1. AlBP₂ [P4̄m2], -1.5% isotropic strain within the (110) plane: DFT (PBEsol) lattice constant a 3.466 Å, lattice constant c 5.136 Å, density 2.686 g/cm³, mean distance to the nearest neighbour 2.098 Å, shortest distance from Al to its first shell of neighbours 2.296 Å, longest distance from Al to its first shell of neighbours 2.296 Å
2. N₂OTi₂ [Cc], point defect C(N) (site 1 of 2), 8.33% C doping: r2SCAN meta-GGA lattice constant a 8.747 Å, lattice constant b 5.173 Å, lattice constant c 5.571 Å, mean distance from the doped site to its 4 nearest neighbours 2.113 Å, change in volume per atom 0.805 %
3. CuRuTi₂ [P4/mmm]: DFT (PBEsol) lattice constant a 3.054 Å, lattice constant c 6.021 Å, density 7.699 g/cm³, mean distance to the nearest neighbour 2.630 Å
4. wurtzite BeO [P6₃mc], -1.5% isotropic strain within the (0001) plane: DFT (PBEsol) lattice constant a 2.654 Å, lattice constant c 4.401 Å, density 3.093 g/cm³, mean distance to the nearest neighbour 1.628 Å, shortest distance from O to its first shell of neighbours 1.628 Å, longest distance from O to its first shell of neighbours 1.652 Å; vs expt.: unstrained BeO (alpha, P63mc): a = 2.698, c = 4.377 Å (298 K); unstrained BeO (hexagonal, P63mc): density = 3008 kg/m³
5. BrNZr, point defect P(N) in a sheet, 1 out of 8: DFT-LDA lattice constant a 3.545 Å, lattice constant b 4.258 Å, height between the outermost atoms 5.914 Å, mean distance from the doped site to its 4 nearest neighbours 2.493 Å, change in area per atom 4.020 %
6. cubic SrF2 [Fm-3m], at 10 GPa: DFT (PBEsol) lattice constant a 5.551 Å, density 4.879 g/cm³, mean distance to the nearest neighbour 2.403 Å, shortest distance from F to its first shell of neighbours 2.403 Å, longest distance from F to its first shell of neighbours 2.403 Å, change in volume -10.09 %; vs expt.: SrF2 (Fm-3m) at ambient pressure: a = 5.8 Å, density = 4.24 g/cm³ (293 K)
7. Cl₄K₂Pd [P4/mmm]: r2SCAN meta-GGA lattice constant a 7.066 Å, lattice constant c 4.082 Å, density 2.660 g/cm³, mean distance to the nearest neighbour 2.578 Å; vs expt.: a = 7.04, c = 4.1 Å (tetragonal), density = 2.67 g/cm³ (flotation)
8. EuPb₃Te₄ [Pm3̄m], point defect Sb(Te) (next to 6 Pb), 12.5% Sb doping: DFT (PBE) lattice constant a 6.552 Å, mean distance from the doped site to its 6 nearest neighbours 3.219 Å, change in volume per atom -1.008 %
9. Mo₂NbW [Fm3̄m]: DFT (PBEsol) lattice constant a 6.332 Å, density 12.26 g/cm³, mean distance to the nearest neighbour 2.742 Å
10. Ta3Sb [Pm-3n]: DFT (PBE) lattice constant a 5.299 Å, density 14.84 g/cm³, mean distance to the nearest neighbour 2.728 Å; vs expt.: a = 5.259 Å (A15)
11. KSbSe₂ [P2/c]: DFT (PBE) lattice constant a 6.683 Å, lattice constant b 6.630 Å, lattice constant c 13.54 Å, density 3.823 g/cm³, mean distance to the nearest neighbour 2.774 Å, β of the conventional cell 112.5 °
12. B11 CuTi, P = 3 GPa: DFT (PBEsol) lattice constant a 3.057 Å, lattice constant c 5.800 Å, density 6.825 g/cm³, mean distance to the nearest neighbour 2.548 Å, shortest distance from Ti to its first shell of neighbours 2.588 Å, longest distance from Ti to its first shell of neighbours 3.105 Å; vs expt.: CuTi (B11, P4/nmm) at ambient pressure: a = 3.12, c = 5.92 Å; CuTi (amorphous) at ambient pressure: density = 6.25 g/cm³